Computed values

orthorhombic AlB$_{2}$N$_{3}$ [Cmc2$_{1}$, No. 36] was studied in DFT-PBEsol, where its α$_{V}$/3 (300 K) equals 2.201 10⁻⁶/K, its mean Gruneisen parameter ⟨γ⟩ (300 K) equals 0.783, its constant-pressure heat capacity (Cp) at 300 K equals 67.26 J/(mol K) and its standard entropy at 298.15 K equals 37.098 J/(mol K).
Within DFT-PBEsol, B2 RhAl [Pm-3m] (at 6 GPa) is found to have an α$_{V}$/3 (300 K) of 7.422 10⁻⁶/K, a mean Gruneisen parameter ⟨γ⟩ (300 K) of 1.864, a constant-pressure heat capacity (Cp) at 300 K of 44.74 J/(mol K) and a standard entropy at 298.15 K of 47.86 J/(mol K).
hexagonal Laves phase ScOs$_{2}$ was studied in DFT-PBEsol, where its α$_{V}$/3 (300 K) equals 6.449 10⁻⁶/K, its mean Gruneisen parameter ⟨γ⟩ (300 K) equals 2.013, its constant-pressure heat capacity (Cp) at 300 K equals 73.89 J/(mol K) and its standard entropy at 298.15 K equals 107.22 J/(mol K).
tetragonal SrMoO$_{4}$ was studied in DFT-PBEsol, where its α$_{V}$/3 (300 K) equals 12.54 10⁻⁶/K, its mean Gruneisen parameter ⟨γ⟩ (300 K) equals 1.218, its constant-pressure heat capacity (Cp) at 300 K equals 116.70 J/(mol K) and its standard entropy at 298.15 K equals 136.08 J/(mol K). Experimentally, SrMoO4 (I41/a) has a linear thermal expansion coefficient of 11.5 10⁻⁶/K (powder, 298 to 1273 K, high-temperature X-ray diffraction), a Grüneisen parameter of 1.034 (Hill average from single-crystal elastic constants, ultrasonic pulse), a heat capacity of 27.982 cal/(mol K) (298 K) and a standard entropy of 136.6 J/(mol K) (298.15 K, low-temperature calorimetry).